First-principles data

Ca2NiRhN2 [Pmmm] was studied in PBEsol, where its resistivity at 300 K equals 7.2 μΩ cm. hafnium zirconium tin oxide (Hf2ZrSnO8) [I-42m, no. 121] was studied in revPBE (remark: doubtful: it includes the strain energy of another functional's geometry), where its energy of formation equals -2.83 eV per atom. Cs3OCl [R-3] was studied in r2SCAN, where its density equals 3.87 g/cm³, its energy above competing phases equals 33 meV/atom and its cohesive energy equals 2.79 eV/atom. mercury zinc oxide (HgZn3O4) [P21, no. 4] was studied in r2SCAN+rVV10, where its volume equals 12.8 Å³ per atom. Within PET-OMat-S (machine-learned potential), the Ni-Ru compound NiRu [R-3m, no. 166] is found to have a volume of 12.5 Å³ per atom. In experiments on unstrained ZnSe (F-43m), the band gap is 2.69 eV. Within PBE, zinc-blende ZnSe [F-43m] (-1% uniaxial strain along [001]) is found to have a calculated smallest direct gap of 1.060 eV. Within PBE, a 2D sheet of titanium molybdenum sulfide (TiMoS4) [Cm, no. 8] (2 ML) is found to have a density of states within about 0.2 eV of the Fermi level of 0.539 states/eV per atom. A 2D sheet of 1T-hafnium disulfide [P-3m1, no. 164] (thickness 1 layer) was studied in optB88-vdW, where its cleavage energy equals 0.36 J/m². Experimentally, BP (F-43m) has a volume of 11.68 Å³/atom (diffraction). zinc-blende BP [F-43m] was studied in PET-OMat-S (machine-learned potential), where its volume equals 11.7 Å³ per atom. Within HSE06, octalithium stannate [R-3, no. 148] is found to have an energy of formation of -1.92 eV per atom. Al3V(OH)12 [P1, no. 1] was studied in r2SCAN, where its calculated band gap equals 1.06 eV. Within r2SCAN, RbFeP3O9 [R3, no. 146] is found to have a largest spin moment on one atom of 3.690 μB. A neutral vacant O site (2-fold site) in AsFe2SbO6 [R3m, no. 160] (30 atoms per supercell) was studied in PBE (remark: doubtful: the moment doesn't fit the electron count, so bands are partly filled on this k-mesh), where its calculated widest gap near the Fermi level equals 0.483 eV and its calculated gap between filled and empty levels equals 0.000 eV. Within r2SCAN, the Li-Gd-Cu compound Li8GdCu [Pmma, no. 51] is found to have a volume of 21.2 Å³ per atom. Within r2SCAN+rVV10, La2Cd3Cl12 [P-3] (no spin) is found to have a density of 4.21 g/cm³ and a cohesive energy of 3.67 eV/atom. the Ti-Nb-Ta-Al compound TiNbTaAl5 [P4/mmm, no. 123] was studied in PBEsol, where its energy of formation equals -0.34 eV per atom. Within r2SCAN, for the best-conducting or the mean polarisation, SrIn6 [P4/nbm] is found to have an energy of the lowest plasmon for the best-conducting or the mean polarisation of 10.97 eV. A 2D sheet of BiSbTe3 [C2/m, no. 12] (thickness 1 layer) was studied in PET-OMat-S+D3(BJ) (machine-learned potential), where its cleavage energy equals 0.39 J/m². Within r2SCAN, strontium ruthenium hydride (Sr2RuH6) [Fm-3m, no. 225] is found to have a net moment of 0.00 μB per atom. Within a learned potential, harmonic, on a structure that the potential relaxed and DFT didn't, NaBO2 [P21/c] is found to have a lowest optical phonon at Γ (negative if imaginary) by a learned potential of 71 cm⁻¹, a highest phonon at Γ without the LO shift by a learned potential of 1533 cm⁻¹, a lowest phonon among the waves that double the cell (negative if imaginary) by a learned potential of 37 cm⁻¹, a most imaginary phonon (negative, or 0 if there is none) by a learned potential of 0 cm⁻¹, a top of the phonon spectrum by a learned potential of 1635 cm⁻¹ and a mean phonon frequency by a learned potential of 534 cm⁻¹. Within r2SCAN, Hf2CN [R-3m, no. 166] is found to have a volume of 12.1 Å³ per atom. potassium nickel phosphide (KNi2P2) [I4/mmm, no. 139] was studied in PBE, where its energy of formation equals -0.52 eV per atom. Within WC, PtAl4 [I4/mmm] is found to have a density of states within about 0.2 eV of the Fermi level of 0.384 states/eV per atom. InGaAlAs3 [P3m1] was studied in HSE06, where its calculated band gap equals 1.04 eV. InSb2Te [R-3m, no. 166] was studied in r2SCAN, where its density equals 5.70 g/cm³, its energy above competing phases equals 21 meV/atom, its cohesive energy equals 2.66 eV/atom and its states at Fermi level equals 0.06 per eV per atom. Within PBE, CsTmCdTe3 [Cmcm] (remark: 4f moments left out) is found to have a net moment of 0.00 μB per atom. the K-Cu-Hg compound KCu2Hg4 [P4/mmm, no. 123] was studied in r2SCAN+rVV10, where its share of sunlight that a flat surface absorbs equals 26 %, its plasmonic quality −ε1/ε2 at 633 nm equals 0.57 and its reflectance at 633 nm equals 76 %. RbKPtTe2 [Imm2] (temperature: 300, bands: hse06, carriers: holes, doping: 19) was studied in AMSET (r2SCAN's bands fitted to HSE06's, with spin-orbit coupling), where its mobility of holes at 300 K by AMSET along the second-best axis equals 11 cm²/(V s), its share of polar phonons in the pure crystal's scattering of holes at 300 K equals 98 %, its rate at which polar phonons scatter holes in the pure crystal at 300 K equals 135.3 per ps, its conductivity with 10¹⁹ holes per cm³ at 300 K by AMSET equals 52 S/cm, its Seebeck coefficient with 10¹⁹ holes per cm³ at 300 K by AMSET equals 318 μV/K and its peak power factor with holes at 300 K by AMSET along the best axis equals 28.3 μW/(cm K²). Within PBEsol, rock-salt calcium selenide (uniaxial [001] strain of +2.25%, laterally clamped) (remark: doubtful) is found to have a mean electron mass of 0.38 electron masses. the Ca-Ni-Sn compound CaNiSn [P213, no. 198] was studied in r2SCAN, where its net moment equals 0.00 μB per atom. In experiments on unstrained Ti2CSn (MAX phase, P63/mmc), a = 3.16, c = 13.67 Å. In experiments on unstrained Ti2CSn (P63/mmc), the density is 6.36 g/cm³. Ti2CSn MAX phase (-2% [0001] uniaxial strain) was studied in PBEsol, where its lattice constant a equals 3.154 Å, its lattice constant c equals 13.36 Å, its density equals 6.536 g/cm³, its mean distance to the nearest neighbour equals 2.315 Å, its shortest distance from Ti to its first shell of neighbours equals 2.122 Å and its longest distance from Ti to its first shell of neighbours equals 2.122 Å. lithium digermanate [Ccc2, no. 37] was studied in r2SCAN+rVV10, where its bulk modulus equals 72 GPa.